1. Ge5Si (Pbam): r²SCANh calculated minimum direct band gap 1.31 eV, crystal density 4.76 g/cm3, energy above the convex hull of competing phases 40 meV per atom
2. Yb(H2SO4)2(HSO4)2 (P-1): r²SCAN+rVV10 calculated minimum direct band gap 0.47 eV
3. SrVS3 (Cmc21): HSE calculated minimum direct band gap 2.00 eV
4. Cs2PuF6 (P-3m1): HSE calculated minimum direct band gap 3.98 eV
5. 4H-Ge: HSE calculated minimum direct band gap 0.55 eV
6. LiAl5Se8 (P-42m): HSE calculated minimum direct band gap 3.04 eV, calculated energy gap including spin-orbit interaction 2.71 eV
7. SnS2O6F2 (P21/c): HSE calculated minimum direct band gap 5.80 eV, calculated energy gap including spin-orbit interaction 5.57 eV, calculated min. direct gap (incl. SOC) 5.72 eV
8. KBiZn4O7 (P63mc): r²SCAN calculated minimum direct band gap 0.45 eV, calculated energy gap including spin-orbit interaction 0.47 eV
9. CdZnO2 (Pmc21): HSE calculated minimum direct band gap 1.59 eV, crystal density 6.24 g/cm3, energy above the convex hull of competing phases 23 meV per atom
10. Sc2GaO4 (P21/c): r²SCAN calculated minimum direct band gap 3.69 eV
11. CaCuBi (P63/mmc): HSE calculated minimum direct band gap 0.40 eV, calculated energy gap including spin-orbit interaction 0.00 eV
12. NaCeP2Se6 (P21/c): PBE+D3 calculated minimum direct band gap 0.25 eV
13. Mg2Zn3TeS4 (P1): HSE calculated minimum direct band gap 3.33 eV, calculated energy gap including spin-orbit interaction 3.20 eV
14. ZnH4C4O4 (C2/c): HSE calculated minimum direct band gap 6.97 eV, calculated energy gap including spin-orbit interaction 6.90 eV
15. TlSbO3 (Fd-3m): HSE calculated minimum direct band gap 1.38 eV, calculated energy gap including spin-orbit interaction 0.66 eV
16. GaTeBr (Cmc21): HSE calculated minimum direct band gap 3.01 eV, calculated energy gap including spin-orbit interaction 2.67 eV, calculated min. direct gap (incl. SOC) 2.73 eV
17. In2SbAs (P-4m2): GW (G0W0@HSE06) calculated minimum direct band gap 0.22 eV, VBM quasiparticle weight Z 0.76, quasiparticle residue at the bottom of the conduction band 0.77; vs experimental value: InAs0.50Sb0.50 (alloy, zinc blende, F-43m): band gap 0.11 eV (film, 5 K, magneto-infrared transmission)
18. KVSi2O6 (Pnma): r²SCAN+U+rVV10 calculated minimum direct band gap 1.38 eV
19. BeAl2S4 (I-4): HSE calculated minimum direct band gap 3.96 eV
20. Pb6(Te2O6)(TeO3)2Br4 (C2/m): HSE calculated minimum direct band gap 3.61 eV, calculated energy gap including spin-orbit interaction 3.41 eV, calculated min. direct gap (incl. SOC) 3.42 eV
21. TlHgCrF6 (P312): HSE calculated minimum direct band gap 4.06 eV, calculated energy gap including spin-orbit interaction 3.95 eV
22. Na3NbBr7 (Cm): HSE calculated minimum direct band gap 1.64 eV
23. Tm2CdS4 (Fd-3m): RPBE (remark: 4f levels left out) calculated minimum direct band gap 1.29 eV; vs experimental value: band gap 2.4 eV (spinel)
24. RbLiHfS3 (Cmcm): r²SCAN calculated minimum direct band gap 2.12 eV, calculated energy gap including spin-orbit interaction 1.92 eV
25. cubic perovskite KNiF3: HSE calculated minimum direct band gap 6.19 eV, crystal density 3.93 g/cm3; vs experimental value: band gap 6.2 eV (cubic perovskite, approximate value), density 3.99 g/cm³ (perovskite)
26. CuRuTaO6 (P42nm): HSE calculated minimum direct band gap 1.63 eV
27. Ca3Cu3(AsO4)4 (C2): HSE calculated minimum direct band gap 3.92 eV
28. PaFeH5 (Immm): HSE calculated minimum direct band gap 0.50 eV
29. Li2MnBr6 (P-31m): HSE calculated minimum direct band gap 1.36 eV
30. Be4Po3Se (Pmn21): HSE06+D3 calculated minimum direct band gap 2.59 eV, calculated energy gap including spin-orbit interaction 1.88 eV, crystal density 7.14 g/cm3
31. TlLaSiS4 (P21): r²SCAN+rVV10 calculated minimum direct band gap 2.90 eV, calculated energy gap including spin-orbit interaction 2.80 eV
32. CuIn2AsS2 (I-4m2): HSE calculated minimum direct band gap 0.70 eV, crystal density 5.04 g/cm3, energy above the convex hull of competing phases 34 meV per atom